Calculated properties

r²SCAN run on LaO(O2) (Cmcm) finished: cell volume per atom = 13 A^3/atom
r²SCAN run on AlPbNaF6 (P-31c) finished: EFG Vzz (Na) = 0.88 ×10²¹ V/m², EFG asymmetry parameter η at the Na site = 0.00, absolute value of the nuclear quadrupole coupling constant of sodium = 2.22 MHz, highest pure quadrupole resonance frequency of sodium = 1.11 MHz, EFG Vzz (Pb) = -1.52 ×10²¹ V/m², EFG asymmetry parameter η at the Pb site = 0.00
r²SCAN run on alpha′H-Ca2SiO4 (Pnma) finished: ΔHf = -3.3 eV atom⁻¹ [observed: formation enthalpy -2253 kJ/mol (γ, 298 K)]
r2SCAN+rVV10 run on La2TeS2 (P-3m1) finished: specific isochoric heat capacity cv at T = 298 K = 0.251 J/(g K)
r2SCAN+U run on W2FeO6 (P-1) finished: mass per unit volume = 7.99 g cm⁻³, energy above the lowest-energy combination of other phases = 87 meV/atom
r2SCAN+U run on NaLiPuCl5 (C2/c) finished: energy above the convex hull = 51 meV/atom, mass per unit volume = 3.35 g cm⁻³
r²SCAN run on Zr5CSb3 (P63/mcm) finished: ΔHf = -0.9 eV atom⁻¹
GGA-PBEsol run on Ge5SnS5Se (P3m1) finished: a-axis length = 3.824 Å, unit-cell edge length c = 19.34 Å, mass per unit volume = 4.890 g cm⁻³, mean distance to the closest neighbouring atom = 2.614 Å, shortest Sn–neighbor distance in the first coordination shell = 2.724 Å, longest Sn–X distance (X = first-shell neighbor) = 2.724 Å
r2SCAN+U run on CaVB2O6 (P-1), at 600 K finished: heat-carrier mean free path (median) = 7.7 nm, κ-weighted median phonon speed = 4.0 km/s, median lifetime of heat-carrying phonons = 1.7 ps
r2SCAN+rVV10 and r2SCAN run on TlSbP2S6 (P2_1) finished: stiffness matrix element C11 = 39.3 GPa, stiffness matrix element C12 = 15.4 GPa, stiffness matrix element C13 = 16.1 GPa, stiffness matrix element C22 = 24.2 GPa, stiffness matrix element C23 = 18.4 GPa, stiffness matrix element C33 = 35.0 GPa
r²SCAN run on LaYIn4 (F-43m) finished: EFG Vzz (La) = 0.00 ×10²¹ V/m², EFG Vzz (Y) = 0.00 ×10²¹ V/m², EFG Vzz (In) = 8.56 ×10²¹ V/m², EFG asymmetry parameter η at the In site = 0.00, absolute value of the nuclear quadrupole coupling constant of indium = 160 MHz, highest pure quadrupole resonance frequency of indium = 26.6 MHz
r²SCAN run on ZnNiNb2 (P4/mmm) finished: bare Drude plasma energy = 5.87 eV, lowest principal unscreened plasma frequency = 4.31 eV, lowest plasmon energy = 15.99 eV, solar absorptance at zero transmittance = 38 %, visible transmittance T_vis at a film thickness of 10 nm = 22 %, width of the hyperbolic region = 0.00 eV
HSE06+SOC run on SnCdSbP (I2_12_12_1), free carriers (electrons) finished: thermoelectric power (TEP) at 900 K with doping of 1e+18 per cubic centimetre = -170 μV/K, thermoelectric power (TEP) at 900 K with doping of 1e+19 per cubic centimetre = -152 μV/K, thermoelectric power (TEP) at 900 K with doping of 1e+20 per cubic centimetre = -116 μV/K
DD-r2SCANH run on B2 CsBr finished: calculated band gap = 7.1 eV [observed: band gap 7.3 eV]
HSE run on MnCaF4 (I4/mcm) finished: calculated min. direct gap = 5.79 eV
vdW-DF3-opt1 run on BiSc2Se (Pmmn) finished: calculated band gap = 0.0 eV
r2SCAN with HSE06 band edges run on BiMg2O6P (Pnma), Ho substituting for Bi, in the growth that favours it most finished: formation energy E_f of the defect with charge +2 for a Fermi level at the top of the valence band = 0.29 eV, formation energy E_f of the defect with charge +1 for a Fermi level at the top of the valence band = 0.36 eV, formation energy E_f of the defect with charge 0 for a Fermi level at the top of the valence band = 1.39 eV
r2SCAN+rVV10 run on AlInIr2Zr2 (P-6m2) finished: density of states within about 0.2 eV of the Fermi energy = 0.606 states/eV per atom
r2SCAN+rVV10 run on MnGd3I3 (P2_1/m) finished: nearest-neighbour Mn–Mn distance = 2.69 Å, shortest Gd–Mn distance = 2.92 Å, shortest Gd–I distance = 3.14 Å
r2SCAN+rVV10 run on ZrTe5 (Cmcm), interchange of one Te atom and one Zr atom, charge: 0 finished: defect formation energy E_form of a closely spaced antisite pair = 2.46 eV
r²SCAN run on SnRhAs (P2_1/c) finished: D(EF) = 0.42 per eV per atom
r2SCAN shifted to the HSE06 gap run on Ba2BiSbO6 (R-3) finished: direct absorption onset at α = 1 μm⁻¹ = 3.98 eV, calculated absorption onset energy minus bandgap = 1.11 eV, direct absorption onset at α = 10 μm⁻¹ = 3.99 eV, α at 589 nm (direct transitions only) = 0.00 per μm, limiting efficiency of a 0.5-micrometre-thick solar cell based on the direct absorption spectrum = 0.0 %
r²SCAN run on Sn2Pd2Ca (C2/m) finished: D(EF) = 0.32 per eV per atom
r2SCAN with HSE06 band edges run on Ni3Si/Si(110), with segregated Y (remark: this method failed its lab check) finished: Ec − EF at the interface = 0.30 eV, EF − Ev at the interface = 0.82 eV
GGA-PBEsol run on AlCd2AgS4 (I-42m) (remark: doubtful) finished: mean high-frequency relative permittivity = 6.223, long-wavelength refractive index n∞ averaged over polarisation directions = 2.494
r²SCAN run on AgCaSrBa2 (P4/mmm) finished: barium 5d density of states at the Fermi energy per eV per barium atom = 0.90, strontium 4d density of states at the Fermi energy per eV per strontium atom = 0.87, calcium 3d density of states at the Fermi energy per eV per calcium atom = 0.32, silver 4d density of states at the Fermi energy per eV per silver atom = 0.021
r²SCAN run on PdAgBaF6 (P1) finished: B/G ratio = 2.96, compressional wave velocity = 3.78 km/s, transverse sound velocity = 1.82 km/s, mean sound speed = 2.05 km/s, Debye temperature TD = 252 K, κL,min = 0.70 W/(m·K)
r²SCAN run on CaCdF4 (I41/amd), on the lattice of CaZnF4 finished: lowest ω_opt(Γ) (< 0 if imaginary) = 118.2 cm⁻¹, mean high-frequency relative permittivity = 2.423, long-wavelength refractive index n∞ averaged over polarisation directions = 1.557, birefringence n∥ − n⊥ relative to the optic axis = 0.019
RS-DDH+SOC run on Zn4MgSe3Te2 (R3m), -1% biaxial strain in the (0001) plane finished: calculated band gap = 1.3 eV
r²SCAN run on Ga2PtIrSr (P4/nmm) finished: perceptual lightness L* = 83, a* value = -4, CIELAB b* (+ yellow, − blue) = 6, colour coordinate C* (CIELAB) = 7
r2SCAN+rVV10 run on PbF2(111) grown on BaF2(111) finished: interfacial work of separation = 0.807 J m⁻², shortest nearest-neighbor distance across the interface = 2.52 Å, interface dipole potential = 0.375 eV
EAM (force field) run on Ni5Mo (Cmmm) (remark: without LO-TO splitting) finished: highest phonon wavenumber at q = 0 (without LO–TO splitting) = 310 cm⁻¹